Experimental results

When CuV2S4 (Fd-3m, 56 atoms per cell, 295 K, powder X-ray diffraction) is measured, the cell volume V is 943.5 Å³. Researchers measured TbPo (Fm-3m, Z = 4, diffraction) and found that its cell volume V is 244.6 Å³. When PdSc (CsCl type, Pm-3m, 2 atoms per cell) is measured, the cell volume V is 35.35 Å³. When LaCu2 (P6/mmm, Z = 1, diffraction) is measured, the cell volume V is 62.27 Å³. Researchers measured NaV2O4 (C2/c, Z = 4, 293 K, diffraction) and found that its cell volume V is 324.2 Å³. Researchers measured Ni2MnIn (Fm-3m, Z = 4, X-ray diffraction) and found that its cell volume V is 223.7 Å³. When H4PbI3N (Pnma, 36 atoms per cell, 293 K, diffraction) is measured, the cell volume V is 844.5 Å³. When TiTlPO5 (Pna21, 64 atoms per cell, 293 K, diffraction) is measured, the cell volume V is 878.1 Å³. When Mn3P2O8 (P21/c, Z = 2, diffraction) is measured, the cell volume V is 312 Å³. Researchers measured Sn (α, gray, diamond cubic, Fd-3m, 8 atoms per cell, 291 K) and found that its cell volume V is 270.8 Å³. When PbBi2S4 (orthorhombic galenobismutite, Pnam, Pnma, 28 atoms per cell, Pnam setting, X-ray diffraction) is measured, the cell volume V is 705.3 Å³. Researchers measured C11H8 (P-1, 76 atoms per cell, 173 K, diffraction) and found that its cell volume V is 746.2 Å³. When C8H5NiS5 (P21, Z = 2, 293 K, diffraction) is measured, the cell volume V is 545.7 Å³. Researchers measured AlN (zincblende, F-43m, Z = 4) and found that its cell volume V is 83.45 Å³. When C3H11O3N11 (P-1, Z = 2, 296 K, diffraction) is measured, the cell volume V is 539.9 Å³. When Bi2Se3 (rhombohedral, R-3m, hexagonal axes, Z = 3, 300 K, hexagonal setting, powder XRD) is measured, the cell volume V is 426 Å³. Researchers measured Ba2LaNbO6 (cubic, Fm-3m, Z = 4) and found that its cell volume V is 634.3 Å³. Researchers measured Cu3Se2 (Cu3Se2 type, tP10, P-421m, 10 atoms per cell) and found that its cell volume V is 175.6 Å³. When Mn7C3 (Pnma, Z = 4, 298 K, neutron powder diffraction) is measured, the cell volume V is 378.3 Å³. When Na2MgB4H20N4 (I41/a, 124 atoms per cell, 298 K, diffraction) is measured, the cell volume V is 1126 Å³. Researchers measured FeCO3 (siderite, R-3c, hexagonal axes, Z = 6) and found that its cell volume V is 293.5 Å³. When PrSn3 (ordered Cu3Au type, Pm-3m, Z = 1) is measured, the cell volume V is 105.5 Å³. Researchers measured ZrIn2 (I41/amd, 24 atoms per cell, powder X-ray diffraction) and found that its cell volume V is 523 Å³. When Mn2As (Fe2P type, P-62m, 9 atoms per cell) is measured, the cell volume V is 129 Å³.